{"formula": "CuAlGeS4", "sg": "I-4, no. 82", "case": "for T = 600 K", "xc": "DFT (r2SCAN)", "lattice contribution to the thermal conductivity [W m-1 K-1]": 4.1, "isotope-pure lattice thermal conductivity (LTC) [W m-1 K-1]": 4.1, "lattice contribution to the thermal conductivity with 100 nm grains [W m-1 K-1]": 2.4, "lattice heat diffusivity [mm²/s]": 2.1, "heat capacity at constant volume (Cv) [MJ/(m³ K)]": 1.99, "mode-heat-capacity-weighted average anharmonic linewidth as a percentage of frequency": 3.9}
{"formula": "ScGaCr2O6", "sg": "R3", "case": "at 300 K", "xc": "r²SCAN+U", "lattice contribution to the thermal conductivity [W m-1 K-1]": 17, "isotope-pure lattice thermal conductivity (LTC) [W m-1 K-1]": 17, "lattice contribution to the thermal conductivity with 100 nm grains [W m-1 K-1]": 9.0, "lattice heat diffusivity [mm²/s]": 5.6, "heat capacity at constant volume (Cv) [MJ/(m³ K)]": 2.98, "mode-heat-capacity-weighted average anharmonic linewidth as a percentage of frequency": 1.2}
{"formula": "CuNbO3F", "sg": "P-1, no. 2", "case": "for T = 300 K", "xc": "DFT (r2SCAN)", "κph ∥ a [W m-1 K-1]": 7.9, "b-direction phonon thermal conductivity kph [W m-1 K-1]": 5.2, "lattice thermal conductivity κl in the c direction [W m-1 K-1]": 8.6}
{"formula": "Sr4BiSbO", "sg": "I4mm", "case": "at 300 K", "xc": "r²SCAN+rVV10", "κph ∥ a [W m-1 K-1]": 2.5, "b-direction phonon thermal conductivity kph [W m-1 K-1]": 2.5, "lattice thermal conductivity κl in the c direction [W m-1 K-1]": 1.2}
{"formula": "Cs3NaPb4", "sg": "Cmcm, no. 63", "case": "for T = 300 K", "xc": "DFT (r2SCAN)", "lattice contribution to the thermal conductivity [W m-1 K-1]": 0.18, "isotope-pure lattice thermal conductivity (LTC) [W m-1 K-1]": 0.18, "lattice contribution to the thermal conductivity with 100 nm grains [W m-1 K-1]": 0.16, "lattice heat diffusivity [mm²/s]": 0.20, "heat capacity at constant volume (Cv) [MJ/(m³ K)]": 0.90, "mode-heat-capacity-weighted average anharmonic linewidth as a percentage of frequency": 5.5}
{"formula": "CoZrSbO6", "sg": "P42nm, no. 102", "case": "for T = 600 K", "xc": "r²SCAN+U", "κph ∥ a [W m-1 K-1]": 4.2, "b-direction phonon thermal conductivity kph [W m-1 K-1]": 4.2, "lattice thermal conductivity κl in the c direction [W m-1 K-1]": 4.4}
{"formula": "RbNbO3", "sg": "P-1", "case": "at 300 K", "xc": "DFT (r2SCAN)", "κph ∥ a [W m-1 K-1]": 1.2, "b-direction phonon thermal conductivity kph [W m-1 K-1]": 0.56, "lattice thermal conductivity κl in the c direction [W m-1 K-1]": 0.46}
{"formula": "CuMnSnS4", "sg": "Imma, no. 74", "case": "for T = 600 K", "xc": "DFT (r2SCAN)", "remark": "metallic, and in good metals electrons carry most of the heat; the lattice part leaves out scattering by electrons, so may be too high", "lattice contribution to the thermal conductivity [W m-1 K-1]": 2.6, "isotope-pure lattice thermal conductivity (LTC) [W m-1 K-1]": 2.6, "lattice contribution to the thermal conductivity with 100 nm grains [W m-1 K-1]": 1.8, "lattice heat diffusivity [mm²/s]": 1.2, "heat capacity at constant volume (Cv) [MJ/(m³ K)]": 2.10, "mode-heat-capacity-weighted average anharmonic linewidth as a percentage of frequency": 5.9}
{"formula": "K2Zr(BO3)2", "sg": "R-3m, no. 166", "case": "for T = 600 K", "xc": "DFT (r2SCAN)", "lattice contribution to the thermal conductivity [W m-1 K-1]": 2.0, "isotope-pure lattice thermal conductivity (LTC) [W m-1 K-1]": 2.0, "lattice contribution to the thermal conductivity with 100 nm grains [W m-1 K-1]": 1.9, "lattice heat diffusivity [mm²/s]": 0.73, "heat capacity at constant volume (Cv) [MJ/(m³ K)]": 2.79, "mode-heat-capacity-weighted average anharmonic linewidth as a percentage of frequency": 6.7}
{"formula": "BaInAlTe4", "sg": "P4/nbm", "case": "at 300 K", "xc": "r²SCAN+rVV10", "lattice contribution to the thermal conductivity [W m-1 K-1]": 1.8, "isotope-pure lattice thermal conductivity (LTC) [W m-1 K-1]": 1.8, "lattice contribution to the thermal conductivity with 100 nm grains [W m-1 K-1]": 1.2, "lattice heat diffusivity [mm²/s]": 1.7, "heat capacity at constant volume (Cv) [MJ/(m³ K)]": 1.07, "mode-heat-capacity-weighted average anharmonic linewidth as a percentage of frequency": 1.4}
{"formula": "EuZnAsF", "sg": "P4/nmm, no. 129", "case": "for T = 300 K", "xc": "DFT (r2SCAN)", "lattice contribution to the thermal conductivity [W m-1 K-1]": 4.0, "isotope-pure lattice thermal conductivity (LTC) [W m-1 K-1]": 4.1, "lattice contribution to the thermal conductivity with 100 nm grains [W m-1 K-1]": 2.8, "lattice heat diffusivity [mm²/s]": 1.9, "heat capacity at constant volume (Cv) [MJ/(m³ K)]": 2.11, "mode-heat-capacity-weighted average anharmonic linewidth as a percentage of frequency": 2.1}
{"formula": "La2O2Se", "sg": "P63/mmc, no. 194", "case": "for T = 300 K", "xc": "DFT (r2SCAN)", "lattice contribution to the thermal conductivity [W m-1 K-1]": 8.8, "isotope-pure lattice thermal conductivity (LTC) [W m-1 K-1]": 9.0, "lattice contribution to the thermal conductivity with 100 nm grains [W m-1 K-1]": 5.6, "lattice heat diffusivity [mm²/s]": 5.0, "heat capacity at constant volume (Cv) [MJ/(m³ K)]": 1.78, "mode-heat-capacity-weighted average anharmonic linewidth as a percentage of frequency": 1.7}
{"formula": "Ba2MnTaO6", "sg": "I4/mmm, no. 139", "case": "for T = 600 K", "xc": "r²SCAN+U", "lattice contribution to the thermal conductivity [W m-1 K-1]": 3.4, "isotope-pure lattice thermal conductivity (LTC) [W m-1 K-1]": 3.4, "lattice contribution to the thermal conductivity with 100 nm grains [W m-1 K-1]": 2.8, "lattice heat diffusivity [mm²/s]": 1.2, "heat capacity at constant volume (Cv) [MJ/(m³ K)]": 2.90, "mode-heat-capacity-weighted average anharmonic linewidth as a percentage of frequency": 4.0}
{"formula": "MgNi2AsO6", "sg": "P1", "case": "at 300 K", "xc": "r²SCAN+U", "lattice contribution to the thermal conductivity [W m-1 K-1]": 15, "isotope-pure lattice thermal conductivity (LTC) [W m-1 K-1]": 16, "lattice contribution to the thermal conductivity with 100 nm grains [W m-1 K-1]": 8.8, "lattice heat diffusivity [mm²/s]": 4.9, "heat capacity at constant volume (Cv) [MJ/(m³ K)]": 3.12, "mode-heat-capacity-weighted average anharmonic linewidth as a percentage of frequency": 1.2}
{"formula": "CrGeWO6", "sg": "P42nm, no. 102", "case": "for T = 300 K", "xc": "r²SCAN+U", "κph ∥ a [W m-1 K-1]": 25, "b-direction phonon thermal conductivity kph [W m-1 K-1]": 25, "lattice thermal conductivity κl in the c direction [W m-1 K-1]": 26}
{"formula": "PdSnSe3", "sg": "C2/m, no. 12", "case": "for T = 600 K", "xc": "r²SCAN+rVV10", "κph ∥ a [W m-1 K-1]": 0.51, "b-direction phonon thermal conductivity kph [W m-1 K-1]": 6.1, "lattice thermal conductivity κl in the c direction [W m-1 K-1]": 0.42}
{"formula": "half-Heusler HfRhSb", "case": "for T = 300 K", "xc": "DFT (r2SCAN)", "lattice contribution to the thermal conductivity [W m-1 K-1]": 19, "isotope-pure lattice thermal conductivity (LTC) [W m-1 K-1]": 19, "lattice contribution to the thermal conductivity with 100 nm grains [W m-1 K-1]": 11, "lattice heat diffusivity [mm²/s]": 9.7, "heat capacity at constant volume (Cv) [MJ/(m³ K)]": 1.93, "mode-heat-capacity-weighted average anharmonic linewidth as a percentage of frequency": 0.45}
{"formula": "CeCuH4", "sg": "Ama2, no. 40", "case": "for T = 300 K", "xc": "DFT (r2SCAN)", "remark": "metallic, and in good metals electrons carry most of the heat; the lattice part leaves out scattering by electrons, so may be too high", "κph ∥ a [W m-1 K-1]": 9.6, "b-direction phonon thermal conductivity kph [W m-1 K-1]": 11, "lattice thermal conductivity κl in the c direction [W m-1 K-1]": 11}
{"formula": "EuMg2Bi2", "sg": "P-3m1", "case": "at 300 K", "observed": "thermal conductivity 3.9 W/(m K) (polycrystal, 305 K, less the electrons' part)", "xc": "r²SCAN+rVV10", "κph ∥ a [W m-1 K-1]": 5.9, "b-direction phonon thermal conductivity kph [W m-1 K-1]": 5.9, "lattice thermal conductivity κl in the c direction [W m-1 K-1]": 6.8}
{"formula": "CdGeN2", "sg": "I-42d", "case": "at 300 K", "xc": "DFT (r2SCAN)", "lattice contribution to the thermal conductivity [W m-1 K-1]": 27, "isotope-pure lattice thermal conductivity (LTC) [W m-1 K-1]": 28, "lattice contribution to the thermal conductivity with 100 nm grains [W m-1 K-1]": 8.5, "lattice heat diffusivity [mm²/s]": 12, "heat capacity at constant volume (Cv) [MJ/(m³ K)]": 2.34, "mode-heat-capacity-weighted average anharmonic linewidth as a percentage of frequency": 0.71}
{"formula": "Bi4Te3Se3", "sg": "Cm, no. 8", "case": "for T = 300 K", "xc": "r²SCAN+rVV10", "κph ∥ a [W m-1 K-1]": 0.61, "b-direction phonon thermal conductivity kph [W m-1 K-1]": 2.1, "lattice thermal conductivity κl in the c direction [W m-1 K-1]": 2.0}
{"formula": "TlMnF4", "sg": "C2/c, no. 15", "case": "for T = 300 K", "xc": "r²SCAN+U", "lattice contribution to the thermal conductivity [W m-1 K-1]": 0.86, "isotope-pure lattice thermal conductivity (LTC) [W m-1 K-1]": 0.86, "lattice contribution to the thermal conductivity with 100 nm grains [W m-1 K-1]": 0.82, "lattice heat diffusivity [mm²/s]": 0.36, "heat capacity at constant volume (Cv) [MJ/(m³ K)]": 2.38, "mode-heat-capacity-weighted average anharmonic linewidth as a percentage of frequency": 7.7}
{"formula": "SrY2Se4", "sg": "Cmcm, no. 63", "case": "for T = 300 K", "xc": "r²SCAN+rVV10", "lattice contribution to the thermal conductivity [W m-1 K-1]": 2.0, "isotope-pure lattice thermal conductivity (LTC) [W m-1 K-1]": 2.0, "lattice contribution to the thermal conductivity with 100 nm grains [W m-1 K-1]": 1.6, "lattice heat diffusivity [mm²/s]": 1.4, "heat capacity at constant volume (Cv) [MJ/(m³ K)]": 1.44, "mode-heat-capacity-weighted average anharmonic linewidth as a percentage of frequency": 2.2}
{"formula": "BiAlO3", "sg": "R-3, no. 148", "case": "for T = 600 K", "xc": "r²SCAN+rVV10", "κph ∥ a [W m-1 K-1]": 8.3, "b-direction phonon thermal conductivity kph [W m-1 K-1]": 8.3, "lattice thermal conductivity κl in the c direction [W m-1 K-1]": 1.7}